r²SCAN gives Mg2InTaO6 (R3) a ΔH_f of -2.77 eV/atom.
GGA-PBE gives Pd2Ga (P-62m) a ΔH_f of -0.58 eV/atom. Experiment gives Pd2Ga (Pnma) a formation enthalpy of -193 kJ/mol (by high-temperature direct synthesis calorimetry).